We ran optB88-vdW on SrMn2As2 in P-3m1 and found that its atomic volume is 22.2 Å3/atom. We ran HSE06+D3 on CCl3F3Si in C2/m (+1.6% uniaxial strain along [100]) and found that its atomic volume is 22.2 Å3/atom. In experiments on unstrained CCl3F3Si (C2/m), the volume is 21.24 Å³/atom (diffraction). When Mg3TaRh4 in R-3m is calculated with r2SCAN, the atomic volume is 15.0 Å3/atom. When monoclinic Ta2O5 in No. 12 is calculated with r2SCAN (remark: doubtful: a label or description may not fit the structure that was computed), the atomic volume is 17.5 Å3/atom. In the lab, Ta2O5 (Pmmm) shows a volume of 12.73 Å³/atom (diffraction). When CsHgPo in Immm is calculated with r²SCAN+rVV10, the atomic volume is 41.9 Å3/atom. We ran r2SCAN on CdHg3Se2Te2 in R3m and found that its atomic volume is 32.3 Å3/atom. When orthorhombic Ba4BiI5 in No. 71 is calculated with r2SCAN, the atomic volume is 49.8 Å3/atom. When W2RhIr in Pmm2 is calculated with r2SCAN, the atomic volume is 14.7 Å3/atom. When rhombohedral InAsTe3 in No. 160 is calculated with r2SCAN, the atomic volume is 31.0 Å3/atom. When SrZn2Sb2 in Pnma is calculated with r²SCAN+rVV10, the atomic volume is 26.0 Å3/atom. Measurements on SrZn2Sb2 (P-3m1) find a volume of 27.06 Å³/atom (diffraction). We ran r2SCAN on hexagonal Sc3Mg3PtSi2 in No. 189 and found that its atomic volume is 18.9 Å3/atom. When cubic Co2MoGa in No. 225 is calculated with r2SCAN, the atomic volume is 12.6 Å3/atom. When monoclinic BaSrAs4 in No. 6 is calculated with r²SCAN+rVV10, the atomic volume is 27.1 Å3/atom. When cubic Cs2LiY(BH4)6 in No. 202 is calculated with r2SCAN, the atomic volume is 10.1 Å3/atom. When BaAg2Ga5 in Immm is calculated with r2SCAN, the atomic volume is 21.1 Å3/atom. When A15 Nb3Pt in Pm-3n is calculated with rSCAN, the atomic volume is 17.2 Å3/atom. Measurements on Nb3Pt (Pm-3n) find a volume of 17.16 Å³/atom (diffraction).